Computed values

1. Mg$_2$GaPN$_4$ (space group Pmn2$_1$): r2SCAN, of the electrons alone, at long wavelengths birefringence Δn 0.122, optical index n 2.088
2. AcGaN$_2$ (space group P2$_1$2$_1$2$_1$): r2SCAN, of the electrons alone, at long wavelengths birefringence Δn 0.114, optical index n 2.702
3. Ba$_2$Co$_2$AlF$_{11}$ (space group P3$_2$): HSE06, on the structure from r2SCAN+U, of the electrons alone, at long wavelengths birefringence Δn 0.008, optical index n 1.511
4. Li$_2$WO$_4$ (space group C2): r2SCANh, of the electrons alone, at long wavelengths birefringence Δn 0.132, optical index n 1.903; vs experimental value: Li2WO4 (R-3): refractive index = 1.658 (powder, at 589 nm, in the basal plane, grain immersion)
5. beta-Li$_3$TaO$_4$: HSE06, of the electrons alone, at long wavelengths birefringence Δn 0.094, optical index n 1.855
6. Ba2Hf3O8 (space group C2/m): PBE0, of the electrons alone, at long wavelengths birefringence Δn 0.106, optical index n 1.853
7. TlCl (space group Pm$\bar{3}$m): PBE0, of the electrons alone, at long wavelengths birefringence Δn 0.000, optical index n 2.145; vs experimental value: refractive index = 2.247 (cubic, at 589 nm)
8. α-Al$_2$O$_3$ (space group R$\bar{3}$c): r2SCAN, of the electrons alone, at long wavelengths birefringence Δn 0.009, optical index n 1.749; vs experimental value: size of the birefringence = 0.0081 (sapphire, single crystal, at 600 nm), refractive index = 1.77 (ruby, ruby)
9. wurtz-stannite Cu$_2$MgSiSe$_4$: r2SCAN, of the electrons alone, at long wavelengths birefringence Δn 0.104, optical index n 2.653
10. ZnIn$_2$SnP$_4$ (space group I$\bar{4}$2m): r2SCAN, of the electrons alone, at long wavelengths birefringence Δn 0.004, optical index n 3.185
11. K$_2$HgGeSe$_4$ (space group I$\bar{4}$2m): HSEsol, of the electrons alone, at long wavelengths birefringence Δn 0.434, optical index n 2.344
12. TiSnO$_4$ (space group Cmmm): r2SCAN, of the electrons alone, at long wavelengths birefringence Δn 0.292, optical index n 2.288
13. TaO$_2$Br (space group P6/mmm): r2SCAN, of the electrons alone, at long wavelengths birefringence Δn 0.173, optical index n 1.836
14. AcAs (space group Fm$\bar{3}$m): HSEsol, of the electrons alone, at long wavelengths birefringence Δn 0.000, optical index n 3.745
15. K$_2$Ti$_2$O$_5$ (space group C2/m): HSE06, of the electrons alone, at long wavelengths birefringence Δn 0.083, optical index n 1.770